Computed values

According to HSE06 hybrid DFT, FeTaO4 [P-421m, #113] has a computed smallest direct gap of 3.65 eV.

At the LAK level, InGa3P4 [P-4m2] shows a computed band gap of 2.0 eV.

According to r2SCAN+rVV10, SrCdBi2 [I4/mmm, #139] has a mean atomic volume of 31 Å3/atom.

At the DFT (PBEsol) level, TaSiC2 [P-6m2] shows an electronic DOS in a window of about ±0.2 eV centered on the Fermi energy of 0.410 states/eV per atom, a Drude plasma energy ħω_p averaged over directions of 6.200 eV, a bare in-plane plasma frequency ωp,ab of 6.077 eV, an unscreened plasma frequency along c of 6.439 eV, a bulk resistivity × MFP, directional mean of 8.821 10⁻¹⁶ Ω m² and a basal-plane ρλ of 9.067 10⁻¹⁶ Ω m².

According to DFT (PBE), CuAu-ordered GaAlN2 [P-4m2] (remark: without LO-TO splitting) has a highest optical phonon frequency at Γ of 673 1/cm.

According to r2SCAN meta-GGA, Tm6MnBi2 [P-62m] has a crystallographic density Dx of 10.06 g/cc, a formation energy ΔEcp relative to the most competing phases of -53 meV atom⁻¹ and a DOS at EF of 0.41 per eV per atom.

At the r2SCAN+D4 level, HgV2O6 [C2/m, #12] shows a mean atomic volume of 12 Å3/atom. As measured, HgV2O6 (Pbca) has a volume of 11.81 Å³/atom (diffraction).

According to DFT (PBEsol), La2GeSe [P4/mmm, #123] has a resistivity ρ at 300 K of 30 micro-ohm cm.

At the r2SCAN meta-GGA level, SrCrTeO6 [P312] shows a mean binding energy of Li in the voids of 3.17 eV per atom, a swelling on filling with Li of 6.3 %, a mean voltage on filling with Li of 3.17 V, an energy above rivals once filled with Li of 0.0 meV per atom and a mean voltage of filling it with Li of 3.17 V.

At the r2SCAN+rVV10 level, BaCa2Sb2 [P-3m1, #164] shows a crystallographic density Dx of 3.98 g/cc, a formation energy ΔEcp relative to the most competing phases of -34 meV atom⁻¹ and an energy of cohesion of 3.73 eV per atom.

At the r2SCAN+rVV10 with independent particles and HSE06's gap level, Rb2ZrTe2Se [Cmc21, #36] (gap: HSE06, wavelength: 589, thickness: 500) shows an independent-particle electronic dielectric constant of 5.40.

According to HSE06 hybrid DFT, LiCu3SeS [P21, #4] has a computed band gap of 1.2 eV.

According to r2SCAN meta-GGA, Lu5YCu4 [Cm] has a crystallographic density Dx of 9.16 g/cc, a formation energy ΔEcp relative to the most competing phases of 31 meV atom⁻¹, an energy of cohesion of 4.33 eV per atom and a DOS at EF of 0.72 per eV per atom.

According to PET-MAD-S 1.6 (machine-learned potential), AgSb [P-6m2, #187] has a mean atomic volume of 23 Å3/atom.

According to HSE06 hybrid DFT, NaNbSiO5 [Cc] has a computed band gap of 4.9 eV.

According to EAM (force field), Al [Fm-3m] has a mean atomic volume of 17 Å3/atom. Experimentally, it has a volume of 16.60 Å³/atom (diffraction).